In experiments on ZrBr4 (Pa-3), the density is 3.98 g/cm³. According to HSE06+D3, zirconium tetrabromide in #13 has a calculated smallest valence-to-conduction band separation at the same k-point of 3.87 eV, a ρ of 4.34 g/cm³ and an energy relative to the most stable decomposition products of -166 meV atom⁻¹. Experimentally, Ta0.5V0.5 (alloy, Im-3m) has an electron–phonon coupling constant of 0.558 (by McMillan's formula, McMillan formula). According to DFT (PBEsol), TaV in Pm-3m has a total EPC strength λ of 1.155 and a 300 K electron mean free path of 2.330 nm. Measurements on Ge3N4 (amorphous) find a static permittivity of 8 (film, vapor deposited, average over growth temperatures). At the DFT (PBEsol) level, beta-Ge3N4 in P63/m (-3.6% biaxial strain in the (0001) plane) shows an ε(0) of 10.8. According to DFT (PBEsol), Be4Te3Se in P-43m has a mean atomic volume of 20.8 Å3/atom.